Calculated properties

| Crystal | Symmetry | Case | Method | Remark | Result | lab value |
|---|---|---|---|---|---|---|
| Ge$_2$OF$_4$ | Cc | - | r²SCAN | - | Kurtz–Perry effective second-harmonic generation coefficient d$_{KP}$ 0.78 pm/V; d$_{max}$ for E(2ω) ∥ E(ω) 1.40 pm/V; Miller's delta 0.286 pm/V | - |
| YGaF6 | R-3 | - | HSE06+BSE | - | exciton binding energy (lowest direct state) 2.138 eV; lowest optically allowed excitonic transition energy 7.462 eV; real part of the complex refractive index at 589 nm with excitonic effects 1.524 | - |
| InGaZnO$_4$ | P2/m | W$_{In}$-F$_{O}$ complex, compositionally ordered alloy | HSE | F_O–W_In(+4) may not be converged | total magnetic moment in charge state +4 0 μB | - |
| tetragonal Ta$_4$N$_5$(100)/rhombohedral GaGeTe(0001) | - | - | r2SCAN+rVV10 | - | minimum distance across the interface d$_{min}$ 2.80 Å; dipole-induced potential shift at the interface -0.52 eV | - |
| Ce$_3$YN$_4$ | Cmmm | - | r²SCAN | - | ratio of absorption cross-section to particle volume for a small sphere suspended in water at wavelengths of 400 to 700 nm 13 μm²/μm³; ratio of absorption cross-section to particle volume for a small sphere suspended in water at wavelengths of 700 to 1350 nm 13 μm²/μm³ | - |
| Cu$_4$OF$_5$ | Pmn2$_1$ | - | r²SCAN | - | saturation magnetization 0.30 T; spin polarization P at the Fermi energy -100 % | - |
| Cs$_2$K$_2$TeO$_5$ | P4$_2$/mnm | - | r2SCANh | - | volume 20 Å^3/atom | volume = 20.13 Å³/atom (diffraction) |
| GeSi2N4 | Fd-3m | - | r²SCAN | - | volume 9 Å^3/atom | - |
| P-6m2 TaN(10-10) on P-43m Cu3TaTe4(100) | - | - | r2SCAN+rVV10 with HSE06 band edges | this method failed a lab check: a barrier's change between two metals on one substrate | barrier height Φ$_{Bn}$ 1.39 eV; barrier height Φ$_{Bp}$ 0.24 eV | - |
| cubic LiGa(100)/cubic Fe$_3$O$_4$(100) | - | - | r2SCAN+rVV10 | - | work per unit area to separate the interface into two free surfaces 1.72 J m-2; minimum distance across the interface d$_{min}$ 1.76 Å; contact potential difference V$_{CPD}$ -1.22 eV | - |
| CoSnNb$_2$O$_8$ | C2 | - | a learned potential, harmonic, on a structure that the potential relaxed and DFT didn't | - | wavenumber of the lowest-lying q = 0 optical phonon computed with an ML potential (negative for an unstable mode) 69 cm^-1; ω$_{max}$(Γ) (MLIP, no LO-TO splitting) 828 cm^-1; lowest phonon frequency at cell-doubling wavevectors from a machine-learning potential (negative if imaginary) 52 cm^-1; largest imaginary phonon frequency from a machine-learning potential (given as negative, 0 if none) 0 cm^-1; phonon ω$_{max}$ (MLIP) 857 cm^-1; average phonon frequency from a machine-learning interatomic potential 378 cm^-1 | - |
| CoPd$_2$Sn$_6$ | P2$_1$/c | - | r²SCAN | - | formation enthalpy -0.1 eV per atom | - |
| CsNaTe | P4/nmm | V$_{Na}$ | r2SCAN+rVV10 with HSE06 band edges | further charges may be stable | FWHM at room temperature of the luminescence from electron capture by a centre of charge 0 0.33 eV | - |
| Ag$_5$Sn | R32 | - | rSCAN | - | formation enthalpy 0.0 eV per atom | - |
| CsKS | P4$_2$/mmc | - | PBEsol+D3(BJ) | - | lowest optical phonon frequency at Γ (imaginary shown as negative) 56.74 cm^-1 | - |
| Ca2SiSe4 | Pnma | La on Ca's site, site 4c at 0.23 0.25 0.48, in the growth that favours it most | r2SCAN+rVV10 with HSE06 band edges | - | defect formation energy with E$_F$ halfway between the VBM and CBM 0.77 eV | - |
| Cs$_3$PuBr$_7$ | Cm | - | r2SCAN+rVV10 | - | E(VB) − E(VB−1) in the spin channel of the valence-band maximum 0.03 eV | - |
| NaNdTiO$_4$ | P4/nmm | - | r²SCAN | without LO-TO splitting | highest phonon wavenumber at q = 0 (without LO–TO splitting) 905 cm^-1 | - |
| VNi$_3$Pt$_6$ | P2$_1$/m | - | r²SCAN | - | volume 14 Å^3/atom | - |
| Y$_5$Te$_6$ | C2/m | - | r2SCAN+rVV10 | - | elastic constant C$_{46}$ 18.1 GPa | - |
| Mg$_2$Mo$_3$O$_8$ | P6$_3$mc | Mn$_{Mg}$ (4-fold site), 1/4 substitution | HSE | - | total spin magnetic moment of the cell 5 μB | - |
| CaInGe | P3m1 | - | r²SCAN | doubtful | ab-plane electron-phonon resistivity at room temperature 72.08 micro-ohm cm | - |
| PbAg$_2$GeO$_4$ | I222 | at 16 GPa | HSE | doubtful | calculated electronic band gap 2.0 eV | - |
| Au$_3$SbSeTe$_3$ | R3m | - | vdW-DF3-opt1 | - | volume 26 Å^3/atom | - |